{"formula": "orthorhombic calcium platinum phosphide Ca₂PtP", "sg": "Amm2, no. 38", "xc": "r2SCAN", "Fermi-level density of states [per eV per atom]": 0.60}
{"formula": "monoclinic strontium platinum germanide Sr₂PtGe", "sg": "P2₁/m, no. 11", "xc": "r2SCAN", "5d orbital population per Pt atom (occupied states)": 9.4, "DOS-weighted average of E − E_F over occupied Pt 5d states [eV]": -3.14, "4s orbital population per Ge atom (occupied states)": 1.6, "DOS-weighted average of E − E_F over occupied Ge 4s states [eV]": -8.48, "4p orbital population per Ge atom (occupied states)": 3.8, "DOS-weighted average of E − E_F over occupied Ge 4p states [eV]": -2.15}
{"formula": "HfZrTiS6", "sg": "Cm", "case": "+1.2% uniaxial strain along [010]", "xc": "r²SCAN+D3(BJ)", "softest optical mode frequency at q = 0 (negative if unstable) [cm-1]": 33.83}
{"formula": "cubic Laves phase lanthanum dialuminide", "case": "(100) facet, top layer a half layer of La, then 2 Al", "xc": "r2SCAN", "work function [eV]": 2.9}
{"formula": "monoclinic FeICl₅", "sg": "C2/c, no. 15", "xc": "HSE06", "calculated band gap [eV]": 0.9}
{"formula": "amorphous Zr₀.₅Hf₀.₂₅Y₀.₂₅O₁.₈₇₅", "xc": "r²SCAN+rVV10", "remark": "a learned potential made the glass", "average Z*(Hf) [e]": 4.94, "average Z*(O) [e]": -2.53, "average Z*(Y) [e]": 3.90, "average Z*(Zr) [e]": 5.05}
{"formula": "monoclinic C₆H₆N₂O₄S", "sg": "Cc, no. 9", "xc": "HSE06+D3", "average volume per atom [A^3/atom]": 10, "measured": "volume = 10.65 Å³/atom (291 K, diffraction)"}
{"formula": "hexagonal intermetallic Mg₂PdGa", "sg": "P6₃/mmc, no. 194", "xc": "r2SCAN", "CIE L*": 83, "a* value": -3, "b* value": 12, "C*_ab": 12}